DFT results

3C-GaP / PET-OMat-S (machine-learned potential) / mean lattice thermal conductivity at 300 K: 94.81 W/(m K) / mean lattice thermal conductivity at 300 K with a single isotope of each element: 104.3 W/(m K) [measured: thermal conductivity 0.8 W/(cm K) (zincblende, 300 K)]
double perovskite Ba2ZnWO6 / PET-OMAD-S (machine-learned potential) / mean lattice thermal conductivity at 300 K: 3.781 W/(m K) / mean lattice thermal conductivity at 300 K with a single isotope of each element: 3.803 W/(m K)
zinc-blende BP, +2.4% equibiaxial strain in (001) / PET-OMat-S (machine-learned potential) / mean lattice thermal conductivity at 300 K: 328.7 W/(m K) / lattice thermal conductivity across the c axis at 300 K: 329.4 W/(m K) / lattice thermal conductivity along the c axis at 300 K: 327.2 W/(m K) / mean lattice thermal conductivity at 300 K with a single isotope of each element: 363.1 W/(m K) [measured: unstrained BP (F-43m): thermal conductivity 350 W/(m K) (300 K); unstrained BP (cubic, F-43m): thermal conductivity 500 W/(m K) (298 K); unstrained BP (zincblende, F-43m): thermal conductivity 4.6 W/(cm K)]
rutile ZnF2 (P4_2/mnm), +1% equibiaxial strain in (001) / PET-OMAD-S (machine-learned potential) / mean lattice thermal conductivity at 300 K: 6.909 W/(m K) / lattice thermal conductivity across the c axis at 300 K: 6.019 W/(m K) / lattice thermal conductivity along the c axis at 300 K: 8.690 W/(m K) / mean lattice thermal conductivity at 300 K with a single isotope of each element: 6.977 W/(m K)
MgHgSe2 (P3m1) / PET-MAD-S 1.6 (machine-learned potential) / mean lattice thermal conductivity at 300 K: 2.144 W/(m K) / lattice thermal conductivity across the c axis at 300 K: 2.460 W/(m K) / lattice thermal conductivity along the c axis at 300 K: 1.514 W/(m K) / mean lattice thermal conductivity at 300 K with a single isotope of each element: 2.177 W/(m K)
Sr3CaS4 (Pm-3m) / DFT-PBEsol / mean lattice thermal conductivity at 300 K: 9.190 W/(m K) / mean lattice thermal conductivity at 300 K with a single isotope of each element: 9.279 W/(m K)
alpha-quartz SiO2 (P3121), +2% biaxial strain in the (0001) plane / DFT-PBEsol (remark: doubtful) / mean lattice thermal conductivity at 300 K: 3.509 W/(m K) / lattice thermal conductivity across the c axis at 300 K: 3.045 W/(m K) / lattice thermal conductivity along the c axis at 300 K: 4.438 W/(m K) / mean lattice thermal conductivity at 300 K with a single isotope of each element: 3.516 W/(m K) [measured: unstrained SiO2 (quartz, P3121): thermal conductivity 7.6 W/(m K) (293 K), thermal conductivity 6.23 W/(m K) (single crystal, in the basal plane, 300 K), thermal conductivity 0.104 W/(cm K) (single crystal, along c, 300 K, recommended values, high purity)]
zinc-blende AlAs (F-43m) / DFT-PBEsol / mean lattice thermal conductivity at 300 K: 73.44 W/(m K) / mean lattice thermal conductivity at 300 K with a single isotope of each element: 73.44 W/(m K) [measured: thermal conductivity 0.8 W/(cm K), or 80 W/(m K) (zincblende)]
half-Heusler ScAuSn (F-43m), at 1.5 GPa / PET-OMat-S (machine-learned potential) / mean lattice thermal conductivity at 300 K: 8.846 W/(m K) / mean lattice thermal conductivity at 300 K with a single isotope of each element: 8.916 W/(m K) [measured: ScAuSn (F-43m) at ambient pressure: thermal conductivity 11 W/(m K) (polycrystal, 295 K, less the electrons' part, flash diffusivity with Dulong-Petit heat capacity)]
PbSb2O6 (P-31m), +1% biaxial strain in the (0001) plane / PET-MAD-S 1.6 (machine-learned potential) / mean lattice thermal conductivity at 300 K: 4.859 W/(m K) / lattice thermal conductivity across the c axis at 300 K: 6.232 W/(m K) / lattice thermal conductivity along the c axis at 300 K: 2.113 W/(m K) / mean lattice thermal conductivity at 300 K with a single isotope of each element: 4.885 W/(m K)
B4 ZnO, +1.6% equibiaxial strain in (0001) / PET-MAD-S 1.6 (machine-learned potential) / mean lattice thermal conductivity at 300 K: 51.95 W/(m K) / lattice thermal conductivity across the c axis at 300 K: 49.11 W/(m K) / lattice thermal conductivity along the c axis at 300 K: 57.62 W/(m K) / mean lattice thermal conductivity at 300 K with a single isotope of each element: 57.57 W/(m K) [measured: unstrained ZnO (P63mc): thermal conductivity 54 W/(m K) (single crystal, along c, 300 K); unstrained ZnO (hexagonal, P63mc): thermal conductivity 54 W/(m K) (300 K, mean over crystal axes); unstrained ZnO (wurtzite, P63mc): thermal conductivity 60 W/(m K) (in the basal plane)]
Al6P5N (P31m) / PET-OMat-S (machine-learned potential) / mean lattice thermal conductivity at 300 K: 46.60 W/(m K) / lattice thermal conductivity across the c axis at 300 K: 46.65 W/(m K) / lattice thermal conductivity along the c axis at 300 K: 46.49 W/(m K) / mean lattice thermal conductivity at 300 K with a single isotope of each element: 46.60 W/(m K)
CaAl2Si2-type BaMg2As2 (P-3m1) / PET-MAD-S 1.6 (machine-learned potential) / mean lattice thermal conductivity at 300 K: 5.429 W/(m K) / lattice thermal conductivity across the c axis at 300 K: 5.753 W/(m K) / lattice thermal conductivity along the c axis at 300 K: 4.781 W/(m K) / mean lattice thermal conductivity at 300 K with a single isotope of each element: 5.490 W/(m K)
O3-LiCoO2 / PET-MAD-S 1.6+D3(BJ) (machine-learned potential) (remark: doubtful) / mean lattice thermal conductivity at 300 K: 27.89 W/(m K) / lattice thermal conductivity across the c axis at 300 K: 37.73 W/(m K) / lattice thermal conductivity along the c axis at 300 K: 8.192 W/(m K) / mean lattice thermal conductivity at 300 K with a single isotope of each element: 28.43 W/(m K) [measured: thermal conductivity 4 W/(m K) (polycrystal, 280 K, steady-state)]
half-Heusler TiPdGe, at 5 GPa / PET-OMat-S+D3(BJ) (machine-learned potential) / mean lattice thermal conductivity at 300 K: 30.89 W/(m K) / mean lattice thermal conductivity at 300 K with a single isotope of each element: 32.96 W/(m K)
rock-salt BaS (Fm-3m), at 1.5 GPa / DFT-PBEsol / mean lattice thermal conductivity at 300 K: 8.377 W/(m K) / mean lattice thermal conductivity at 300 K with a single isotope of each element: 8.441 W/(m K)
CaMg3S4 (Pm-3m) / DFT-PBEsol / mean lattice thermal conductivity at 300 K: 8.004 W/(m K) / mean lattice thermal conductivity at 300 K with a single isotope of each element: 8.139 W/(m K)
zinc-blende AlP (F-43m) / PET-OMAD-S (machine-learned potential) / mean lattice thermal conductivity at 300 K: 88.32 W/(m K) / mean lattice thermal conductivity at 300 K with a single isotope of each element: 88.32 W/(m K) [measured: thermal conductivity 90 W/(m K) (zincblende, 298 K)]
CaTa2O6 (P-31m) / DFT-PBEsol (remark: doubtful) / mean lattice thermal conductivity at 300 K: 4.622 W/(m K) / lattice thermal conductivity across the c axis at 300 K: 5.612 W/(m K) / lattice thermal conductivity along the c axis at 300 K: 2.642 W/(m K) / mean lattice thermal conductivity at 300 K with a single isotope of each element: 4.634 W/(m K)
γ-Mg2GeO4, +1.5% equibiaxial strain in (001) / PET-MAD-S 1.6 (machine-learned potential) / mean lattice thermal conductivity at 300 K: 26.36 W/(m K) / lattice thermal conductivity across the c axis at 300 K: 26.05 W/(m K) / lattice thermal conductivity along the c axis at 300 K: 26.99 W/(m K) / mean lattice thermal conductivity at 300 K with a single isotope of each element: 27.35 W/(m K)
CdInAlO4 (R3m) / DFT-PBEsol (remark: doubtful) / mean lattice thermal conductivity at 300 K: 10.81 W/(m K) / lattice thermal conductivity along the c axis at 300 K: 5.063 W/(m K) / mean lattice thermal conductivity at 300 K with a single isotope of each element: 10.93 W/(m K) / mean electronic relative permittivity: 4.651 / long-wavelength refractive index (mean over directions): 2.157
zinc-blende BeSe (F-43m), at 3 GPa / PET-OMat-S (machine-learned potential) / mean lattice thermal conductivity at 300 K: 122.2 W/(m K) / mean lattice thermal conductivity at 300 K with a single isotope of each element: 310.6 W/(m K)
wurtzite ZnS (P63mc), -3% uniaxial strain along [0001] / PET-OMat-S (machine-learned potential) / mean lattice thermal conductivity at 300 K: 32.70 W/(m K) / lattice thermal conductivity across the c axis at 300 K: 33.28 W/(m K) / lattice thermal conductivity along the c axis at 300 K: 31.54 W/(m K) / mean lattice thermal conductivity at 300 K with a single isotope of each element: 35.91 W/(m K) [measured: unstrained ZnS (F-43m): thermal conductivity 27 W/(m K) (m-ZnS grade); unstrained ZnS (wurtzite, P63mc): thermal conductivity 27 W/(m K) (in the basal plane); unstrained ZnS (zincblende, F-43m): thermal conductivity 0.264 W/(cm K), or 26.4 W/(m K) (273 K)]
BN (F-43m), at 4 GPa / DFT-PBEsol / mean lattice thermal conductivity at 300 K: 940.0 W/(m K) / mean lattice thermal conductivity at 300 K with a single isotope of each element: 1968 W/(m K) [measured: BN (cubic, F-43m) at ambient pressure: thermal conductivity 760 W/(m K) (300 K)]
MgMoN2 (P6_3/mmc), -1% equibiaxial strain in (0001) / PET-MAD-S 1.6 (machine-learned potential) / mean lattice thermal conductivity at 300 K: 55.82 W/(m K) / lattice thermal conductivity across the c axis at 300 K: 68.81 W/(m K) / lattice thermal conductivity along the c axis at 300 K: 29.86 W/(m K) / mean lattice thermal conductivity at 300 K with a single isotope of each element: 69.84 W/(m K)
B4 MgSe / PET-OMat-S (machine-learned potential) / mean lattice thermal conductivity at 300 K: 18.56 W/(m K) / lattice thermal conductivity across the c axis at 300 K: 17.41 W/(m K) / lattice thermal conductivity along the c axis at 300 K: 20.84 W/(m K) / mean lattice thermal conductivity at 300 K with a single isotope of each element: 19.94 W/(m K)
CaF2 (Fm-3m), +1% uniaxial deformation along [001] / PET-MAD-S 1.6 (machine-learned potential) / mean lattice thermal conductivity at 300 K: 8.356 W/(m K) / lattice thermal conductivity across the c axis at 300 K: 8.137 W/(m K) / lattice thermal conductivity along the c axis at 300 K: 8.794 W/(m K) / mean lattice thermal conductivity at 300 K with a single isotope of each element: 8.392 W/(m K) [measured: unstrained CaF2 (Fm-3m): thermal conductivity 10.1 W/(m K) (300 K), thermal conductivity 9.5 W/(m K) (298 K), thermal conductivity 10 W/(m K) (295 K)]
NiSi3P4 (I-42m), -1.5% equibiaxial strain in (001) / PET-OMat-S+D3(BJ) (machine-learned potential) / mean lattice thermal conductivity at 300 K: 34.70 W/(m K) / lattice thermal conductivity across the c axis at 300 K: 35.08 W/(m K) / lattice thermal conductivity along the c axis at 300 K: 33.93 W/(m K) / mean lattice thermal conductivity at 300 K with a single isotope of each element: 35.67 W/(m K) [measured: unstrained NiSi3P4 (I-42m): thermal conductivity 10 W/(m K) (polycrystal, 300 K, PPMS thermal transport option)]
TiSi2C3 (P3m1), +1.5% equibiaxial strain in (0001) / PET-OMat-S (machine-learned potential) / mean lattice thermal conductivity at 300 K: 95.80 W/(m K) / lattice thermal conductivity across the c axis at 300 K: 116.4 W/(m K) / lattice thermal conductivity along the c axis at 300 K: 54.57 W/(m K) / mean lattice thermal conductivity at 300 K with a single isotope of each element: 106.1 W/(m K)
CuAu-ordered GaAlAs2 (P-4m2) / PET-MAD-S 1.6 (machine-learned potential) / mean lattice thermal conductivity at 300 K: 40.86 W/(m K) / lattice thermal conductivity across the c axis at 300 K: 42.41 W/(m K) / lattice thermal conductivity along the c axis at 300 K: 37.77 W/(m K) / mean lattice thermal conductivity at 300 K with a single isotope of each element: 41.62 W/(m K) [measured: Al0.5Ga0.5As (alloy, F-43m): thermal conductivity 11 W/(m K) (alloy)]
antifluorite Li2S / PET-OMAD-S (machine-learned potential) / mean lattice thermal conductivity at 300 K: 11.90 W/(m K) / mean lattice thermal conductivity at 300 K with a single isotope of each element: 12.36 W/(m K)
zinc-blende GaAs, at 1.5 GPa / PET-OMat-S+D3(BJ) (machine-learned potential) / mean lattice thermal conductivity at 300 K: 36.17 W/(m K) / mean lattice thermal conductivity at 300 K with a single isotope of each element: 36.97 W/(m K) [measured: GaAs (F-43m) at ambient pressure: thermal conductivity 46 W/(m K) (typical value)]